Simulation summary

B2 ScAg [Pm-3m]; PET-MAD-S 1.6 (machine-learned potential) (remark: without LO-TO splitting); top optical phonon: 162 cm⁻¹
beta-SnTe; GGA-PBEsol (remark: without LO-TO splitting); top optical phonon: 34 cm⁻¹ [expt.: zone-centre TO phonon 3.2 meV (rock salt, 4 K)]
IrCuAl [P3m1]; GGA-PBEsol (remark: without LO-TO splitting); top optical phonon: 369 cm⁻¹
zinc-blende ZnSe [F-43m]; PET-OMAD-S (machine-learned potential) (remark: without LO-TO splitting); top optical phonon: 208 cm⁻¹ [expt.: highest zone-centre phonon 205 cm⁻¹ (zinc blende, powder, 300 K, Raman scattering)]
RaAg<sub>2</sub>S<sub>2</sub> [P-3m1]; r²SCAN (remark: without LO-TO splitting); top optical phonon: 257 cm⁻¹
hcp Ti, (0001) in-plane biaxial strain of -2.4%, no out-of-plane cell relaxation; vdW-DF-C09 (remark: without LO-TO splitting); top optical phonon: 231 cm⁻¹
CsCl-type YAg; PET-OMAD-S (machine-learned potential) (remark: without LO-TO splitting); top optical phonon: 126 cm⁻¹
LiAg7 [Fm-3m]; GFN1-xTB (tight binding) (remark: without LO-TO splitting); top optical phonon: 210 cm⁻¹
ThCu<sub>2</sub>P<sub>2</sub> [P-3m1]; r2SCAN+rVV10 (remark: without LO-TO splitting); top optical phonon: 340 cm⁻¹
TaNb<sub>3</sub>V<sub>2</sub>C<sub>6</sub> [C2/m]; GGA-PBEsol (remark: without LO-TO splitting); top optical phonon: 726 cm⁻¹
Sc<sub>2</sub>(CN<sub>2</sub>)<sub>3</sub> [P6<sub>3</sub>22]; r²SCAN (remark: without LO-TO splitting); top optical phonon: 2274 cm⁻¹
W<sub>3</sub>Nb<sub>2</sub> [I4/mmm]; GGA-PBEsol (remark: without LO-TO splitting); top optical phonon: 256 cm⁻¹